| crystal | symmetry | system | method | remark | result | experiment |
|---|---|---|---|---|---|---|
| SrMnRhO6 | P312, No. 149 | - | HSE06 hybrid DFT | - | calculated minimum direct band gap 1.40 eV | - |
| Hf3TiO8 | I-42m | - | HSE06 hybrid DFT | - | calculated minimum direct band gap 5.32 eV | - |
| PrFeO3 | Pnma, No. 62 | - | HSE06 hybrid DFT | 4f levels left out | calculated minimum direct band gap 3.65 eV | smallest direct gap = 2.08 eV (powder, diffuse reflectance) |
| ordered Sb2Te0.5Se2.5 | R-3m, No. 166 | - | HSE06 hybrid DFT | - | calculated minimum direct band gap 0.44 eV | - |
| α-tin monosulfide | - | - | DFT (PBE) | - | calculated minimum direct band gap 1.10 eV | smallest direct gap = 1.3 eV (orthorhombic, bulk) |
| potassium tetracyanoplatinate(II) | Pccn, No. 56 | - | HSE06 hybrid DFT | - | calculated minimum direct band gap 3.19 eV; calculated electronic band gap Eg with SOC included 3.01 eV; calculated SOC-corrected minimum direct gap 3.01 eV | - |
| SiS | Cmc21 | - | r2SCAN+rVV10 | - | calculated minimum direct band gap 0.48 eV | - |
| Li4NiTaO6 | C2, No. 5 | - | HSE06 hybrid DFT | - | calculated minimum direct band gap 2.44 eV; calculated electronic band gap Eg with SOC included 2.19 eV | - |
| BaCu6Te6Se | P2, No. 3 | - | HSE06 hybrid DFT | - | calculated minimum direct band gap 0.28 eV; calculated electronic band gap Eg with SOC included 0.23 eV; calculated SOC-corrected minimum direct gap 0.29 eV | - |
| BaThBr6 | Pmma, No. 51 | - | HSE06 hybrid DFT | - | calculated minimum direct band gap 4.01 eV; calculated electronic band gap Eg with SOC included 3.87 eV; calculated SOC-corrected minimum direct gap 3.87 eV | - |
| antifluorite potassium telluride | - | - | vdW-DF2 | - | calculated minimum direct band gap 1.85 eV | - |
| InWO4 | Cmmm, No. 65 | - | HSE06 hybrid DFT | - | calculated minimum direct band gap 2.13 eV | - |
| Na2U2O7 | C2/m | - | r2SCAN meta-GGA | - | calculated minimum direct band gap 2.02 eV; calculated electronic band gap Eg with SOC included 1.52 eV | - |
| Ba5Nb4O15 | P-3m1, No. 164 | - | HSE06 hybrid DFT | - | calculated minimum direct band gap 4.27 eV | smallest direct gap = 3.9 eV (powder, diffuse reflectance) |
| NaBaFeAmO6 | F-43m | - | r2SCAN+U | - | calculated minimum direct band gap 0.54 eV; calculated electronic band gap Eg with SOC included 0.36 eV | - |
| stephanite (Ag5SbS4) | - | r2SCAN-optimized structure | r2SCANh | - | calculated minimum direct band gap 1.59 eV | band gap = 1.62 eV (stephanite, powder, diffuse reflectance spectroscopy) |